First-principles data

| compound | space group | system | experiment | method | remark | result |
|---|---|---|---|---|---|---|
| LaNi2GaN | Cmcm | - | - | DFT-r2SCAN | - | mean Bader basin volume (La) 19.0 Å³; mean Bader basin volume (Ni) 13.7 Å³; mean Bader basin volume (Ga) 15.2 Å³; mean Bader basin volume (N) 12.1 Å³ |
| Tl3In3GeBr8 | R-3m | - | - | r²SCAN+rVV10 | - | calculated band gap 1.90 eV |
| SnMgAg2Se4 | I-4 | - | - | r²SCAN + spin-orbit coupling | The undoped crystal's own electrons and holes change the coefficient by 10 μV/K or more up to 10¹⁹ per cm³ at 900 K, and the second set's often at heavier doping and lower temperature too. Those values hang on the gap, and on giving electrons and holes the same relaxation time. r2SCAN usually makes a gap too narrow. HSE06 gives these bands a gap of 1.27 eV | undoped Seebeck coefficient (600 K) -468 μV/K; undoped Seebeck coefficient (900 K) -326 μV/K |
| P6/mmm Li3N(11-20) covered by I4/mcm Ta2Ni(101) | - | - | - | r²SCAN+rVV10 | - | shortest distance across 1.93 Å |
| Ga4HgSb4Se | R3m | - | - | GW (G0W0@HSE06) | - | calculated least direct gap 0.62 eV; quasiparticle weight at valence top 0.77; quasiparticle weight at conduction bottom 0.78 |
| Ru4CuGa5 | P4/mmm | - | - | DFT-r2SCAN | - | bulk modulus 198 GPa |
| CdCaKBr5 | C2/c | - | - | r²SCAN+rVV10 | - | mean Bader basin volume (K) 23.5 Å³; mean Bader basin volume (Ca) 13.8 Å³; mean Bader basin volume (Cd) 21.3 Å³; mean Bader basin volume (Br) 42.8 Å³ |
| Hf3ScN4 | Cmmm | - | - | DFT-r2SCAN | - | energy of formation -2.01 eV/atom |
| SnAlAgTe4 | I-4 | - | - | DFT-PBEsol | - | hole mass (harmonic mean over directions) 0.175 m_e |
| ZnAuCa | Imm2 | - | - | DFT-r2SCAN | - | volume 21.4 Å³/atom |
| IrCoAgO6 | P-31c | - | - | r²SCAN+U | - | electrons per atom (filled shells, O 2p) 4.8; band centre from the Fermi level (filled shells, O 2p) -3.79 eV |
| Ag2Cs3Cl2Br3 | I4/mmm | - | - | DFT-r2SCAN | - | lowest optical phonon at the zone centre (negative if imaginary) 15.91 cm⁻¹; mean electronic relative permittivity 2.884; long-wavelength refractive index (mean over directions) 1.698; birefringence (extraordinary less ordinary index) -0.033 |
| Fe3V | Pm-3m | +0.5% strain applied along the [111] axis | - | SCAN | doubtful | calculated band gap 0.00 eV |
| CoFe3P4O16 | Pm | - | - | r²SCAN+U shifted to the HSE06 gap | - | refractive index at long wavelengths 1.88; electronic permittivity 3.53; refractive index at 589 nm 1.96; birefringence at long wavelengths 0.136; birefringence at 589 nm 0.184; Abbe number 12 |
| MgS1−xSex (x = 0.4375)/CdxMg1−xSe (x = 0.125) interface on a (110) InP substrate | - | - | - | HSE06 + spin-orbit coupling | - | electron barrier from the first layer into the second -0.177 eV; hole barrier from the first layer into the second -0.334 eV; calculated first layer's gap 3.67 eV; calculated second layer's gap 3.16 eV |
| SnCa | Cmcm | 119Sn Mössbauer effect | - | DFT-r2SCAN | - | isomer shift against CaSnO3 or SnO2 (Sn) 1.97 mm/s; quadrupole splitting (Sn) 1.52 mm/s; field gradient Vzz (Sn) -17.9 ×10²¹ V/m²; field gradient's asymmetry (Sn) 0.42 |
| Ta4ON | I-4m2 | - | - | DFT-PBEsol | - | lowest optical phonon at the zone centre (negative if imaginary) 139.7 cm⁻¹; resistivity from phonons at 300 K (in the basal plane) 21.04 μΩ cm; resistivity from phonons at 300 K (along c) 25.56 μΩ cm; electron-phonon coupling constant λ 0.499; electrons' mean free path at 300 K 5.921 nm |
| PtS2 | Fd-3m | absolute temperature 600 K | - | DFT-r2SCAN | - | lattice thermal conductivity 19 W/(m K); isotopically pure lattice thermal conductivity 19 W/(m K); lattice thermal conductivity in 100 nm grains 7.6 W/(m K); lattice thermal diffusivity 9.6 mm²/s; isochoric heat capacity 1.92 MJ/(m³ K); heat capacity weighted anharmonic linewidth percent of frequency 0.63 |
| RhNiCr2 | Pmmn | - | - | DFT-r2SCAN | - | field gradient Vzz (Cr) -1.15 ×10²¹ V/m²; field gradient's asymmetry (Cr) 0.38; quadrupole coupling size (Cr) 4.18 MHz; highest NQR line (Cr) 2.14 MHz; field gradient Vzz (Ni) 1.65 ×10²¹ V/m²; field gradient's asymmetry (Ni) 0.65 |
| Ti3NiSi3 | C2/m | - | - | DFT-r2SCAN | metallic, and in good metals electrons carry most of the heat | bulk over shear modulus 1.98; longitudinal sound speed 7.58 km/s; transverse sound speed 4.16 km/s; mean sound speed 4.64 km/s; Debye temperature 571 K; minimum lattice thermal conductivity 1.5 W/(m K) |
| AgAsS | Pnma | (101)-oriented surface, S termination above Ag, from the bulk band edges | - | DFT-r2SCAN | - | surface ionization energy 4.71 eV |
| LuO2 | P-1 | - | - | DFT-PBEsol | - | volume 12.4 Å³/atom |
| P63/mmc Sm(0001) covered by Im-3m Nb(110) | - | - | - | r²SCAN+rVV10 | - | work of separation 2.92 J/m²; shortest distance across 2.90 Å; contact potential 1.35 eV |
| TlCdZrF7 | Cmcm | - | - | r²SCAN shifted to the HSE06 gap | - | refractive index at 589 nm (along a) 1.64; refractive index at 589 nm (along b) 1.65; refractive index at 589 nm (along c) 1.64 |
| Pnma Cr3C(001) covered by I41md NbP(001) | - | - | - | r²SCAN+rVV10 | - | shortest distance across 2.36 Å |
| β-LaSc3B4O12 | R32 | - | - | DFT-r2SCAN | - | hole mass (in the ab plane) 6.9 m_e; hole mass (along c) 2.4 m_e |
| Ca6HfO8 | Fm-3m | - | - | DFT-r2SCAN | - | density 4.20 g/cm³; energy above competing phases 12 meV/atom; cohesive energy 6.12 eV/atom |
| Ti4Ag2O9 | C2/m | native O interstitial (O_i), chemical potential limit: equilibrium with host decomposition phases | - | r²SCAN with HSE06 band edges | further charges may be stable | formation energy with Fermi level at valence band top (charge +1) 0.23 eV; formation energy with Fermi level at valence band top (charge 0) 1.03 eV; formation energy with Fermi level at valence band top (charge -2) 3.42 eV |
| CoCr2 | Fd-3m | - | - | DFT-HSE06 | - | calculated band gap 0.00 eV |
| CrB-type NiPr | - | - | volume = 22.06 Å³/atom (diffraction) | DFT-PBE | - | volume 22.5 Å³/atom |
| NbSnS2 | P63/mmc | - | - | DFT-r2SCAN | - | resistivity rise at 300 K 0.36 % per K; resistivity at 77 K 6.6 μΩ cm; resistivity of 8nm wire along best of three axes at 300 K 38 μΩ cm; current weighted mean free path at 300 K 8.8 nm; Drude lifetime at 300 K 7.9 fs; electronic thermal conductivity by Wiedemann Franz at 300 K 22 W/(m K) |
| Cu4SnO4 | Pcca | - | - | r²SCAN+rVV10 | - | calculated least direct gap 0.39 eV |